Calculated properties

- tetragonal Sc₃IrAu₂ (space group P4/mmm): r²SCAN (remark: elastically unstable) crystal density 10.8 g cm⁻³
- cubic Pa₃Co₃Sb₄ (space group I-43d): r²SCAN crystal density 11.13 g cm⁻³, signed distance to the hull of all other phases (positive above) -184 meV per atom, cohesive energy E_c 4.97 eV atom⁻¹
- tetragonal BaY₂Mg₂C₃ (space group I4/mmm): r²SCAN crystal density 4.09 g cm⁻³, signed distance to the hull of all other phases (positive above) 535 meV per atom, cohesive energy E_c 4.36 eV atom⁻¹, DOS at the Fermi level 0.46 per eV per atom
- trigonal CoIr₇Au (space group P-3m1): r²SCAN crystal density 20.70 g cm⁻³, signed distance to the hull of all other phases (positive above) 51 meV per atom, cohesive energy E_c 6.40 eV atom⁻¹, DOS at the Fermi level 0.86 per eV per atom
- hexagonal Sc₃Hf₂Sb₃ (space group P6₃/mcm): r2SCAN+rVV10 crystal density 8.02 g cm⁻³, cohesive energy E_c 5.14 eV atom⁻¹, DOS at the Fermi level 0.48 per eV per atom
- tetragonal SrLaNb₂O₈ (space group I-4): r²SCAN crystal density 5.23 g cm⁻³
- Ti3TaCN (space group Amm2): PBEsol crystal density 7.652 g cm⁻³, avg. NN distance r_NN 2.079 angstrom, a-axis lattice constant 3.063 angstrom, b-axis length 6.998 angstrom, unit-cell parameter c 7.098 angstrom, average nearest-neighbor distance at the 3-coordinate Ta site 2.140 angstrom
- monoclinic Na₂MgSiS₄ (space group Pc): r2SCAN+rVV10 crystal density 2.18 g cm⁻³, signed distance to the hull of all other phases (positive above) 37 meV per atom, cohesive energy E_c 3.93 eV atom⁻¹
- Nb3Mn3GeSiB (space group P-6): PBEsol crystal density 8.01 g cm⁻³, signed distance to the hull of all other phases (positive above) 8 meV per atom, DOS at the Fermi level 0.42 per eV per atom
- hexagonal HfS₂ (space group P6₃/mmc): r2SCAN+rVV10 (remark: elastically unstable) crystal density 5.47 g cm⁻³; vs experiment: HfS2 (P-3m1): density = 6.03 g/cm³
- a-Si–Ca–O–N (35.3 at.% Si, 6.7 at.% Ca, 19.1 at.% O and 38.8 at.% N): r2SCAN+rVV10 (remark: a learned potential made the glass) mass per unit volume 2.854 g cm⁻³, elastic modulus 151.243 GPa, ⟨CN_cation⟩ 4.296, average distance between bonded atoms 1.884 angstrom, energy of formation ΔE_f -1.709 eV atom⁻¹
- tetragonal BaZrN₂ (space group P4/nmm): r²SCAN crystal density 5.831 g cm⁻³, avg. NN distance r_NN 2.236 angstrom, a-axis lattice constant 4.170 angstrom, unit-cell parameter c 8.403 angstrom, average nearest-neighbor distance at the 5-coordinate Zr site 2.167 angstrom; vs experiment: a = 4.161, c = 8.392 Å (powder, diffraction)
- Ti2O3 (space group C2/c): r2SCAN+U crystal density 4.40 g cm⁻³; vs experiment: Ti2O3 (α-Al2O3 type, R-3c): density = 4.578 g/cm³ (300 K, X-ray density)
- amorphous Ta48Hf29Ba23 oxide: r2SCAN+rVV10 (remark: a learned potential made the glass) mass per unit volume 7.609 g cm⁻³, elastic modulus 89.6 GPa, ⟨CN_cation⟩ 6.48, average distance between bonded atoms 2.261 angstrom, energy of formation ΔE_f -3.33 eV atom⁻¹
- a-Mg–Si–Ti–O–N (19.7 at.% Mg, 18.5 at.% Si, 2.9 at.% Ti, 51.8 at.% O and 7.1 at.% N): a learned potential density (d) 2.784 g cm⁻³, number density 81.201 atoms/nm³, ⟨CN_cation⟩ 4.479
- monoclinic Ca₂AlVO₆ (space group Cc): r²SCAN crystal density 4.06 g cm⁻³, signed distance to the hull of all other phases (positive above) 55 meV per atom, cohesive energy E_c 6.05 eV atom⁻¹